{"compound": "C30H32Cl2Cu2N6O2S2", "space_group": "C2/m", "method": "r2SCAN+rVV10", "hole mass (along c) [m_e]": 7.9, "hole mass (along b) [m_e]": 14}
{"compound": "MnRh4Ga5", "space_group": "P4/mmm", "method": "r2SCAN", "states at the Fermi level [per eV per atom]": 0.29}
{"compound": "RbGeB3O7", "space_group": "Pna2_1", "method": "r2SCAN", "volume [Å³ per atom]": 13, "experiment": "volume 12.83 Å³/atom (293 K, diffraction)"}
{"compound": "LaCuSnS3", "space_group": "Ama2", "system": "on the lattice of YCuSnS3", "method": "r2SCANh+SOC", "remark": "doubtful: a control may not isolate what it is meant to, or may not be quite as described", "computed smallest direct gap [eV]": 2.131}
{"compound": "Pd2PtCu2Au2", "space_group": "C2/m", "method": "r2SCAN", "resistivity times mean free path along worst axis [×10⁻¹⁶ Ω m²]": 17.4}
{"compound": "SrCa3Ge2", "space_group": "Pmc21", "system": "B on Ge's site, site 2a at 0 0.36 0.76", "method": "r2SCAN with HSE06 band edges", "zero phonon line (hole capture at charge -1) [eV]": 0.49, "relaxation energy (hole capture at charge -1) [eV]": 0.17, "mean phonon energy (hole capture at charge -1) [meV]": 21, "lower bound on the Huang Rhys factor (hole capture at charge -1)": 8.0, "classical barrier to nonradiative capture (hole capture at charge -1) [eV]": 0.15, "emission peak if radiative (hole capture at charge -1) [eV]": 0.32}
{"compound": "Ca3Ga2N4", "space_group": "C2/c", "system": "neutral point defect V_{Ca}, 4e (0, 0.1, 0.25), Ca-rich environment", "method": "r2SCAN", "formation energy [eV]": 4.5}
{"compound": "Hf2Ni3Si4", "space_group": "Cmce", "system": "(001) surface, ending in Ni over Si and, on the other side, ending in Si over Hf", "method": "r2SCAN", "mean surface energy [J/m²]": 2.20, "mean tensile surface stress averaged over directions [N/m]": 1.4}
{"compound": "MnRhZn2", "space_group": "Fm-3m", "method": "r2SCAN", "plasma frequency [eV]": 4.48, "rms Fermi velocity [×10⁵ m/s]": 6.03, "resistivity times mean free path [×10⁻¹⁶ Ω m²]": 15.5}
{"compound": "orthorhombic YGe (010)/cubic SrTl (110) junction", "method": "r2SCAN+rVV10", "work of separation [J/m²]": 1.39, "shortest distance across [Å]": 2.71, "contact potential [eV]": 1.22}
{"compound": "CaMg14MnO16", "space_group": "Pmmm", "method": "r2SCAN", "mean field temperature [K]": 166, "Curie Weiss temperature [K]": -163, "fastest magnon speed [km/s]": 11}
{"compound": "delafossite PdCoO2", "system": "point defect Hf_{Pd}, 1 in every 7 substituted", "method": "r2SCAN", "density of states within about 0.4 eV of the Fermi level [states/eV per atom]": 0.209}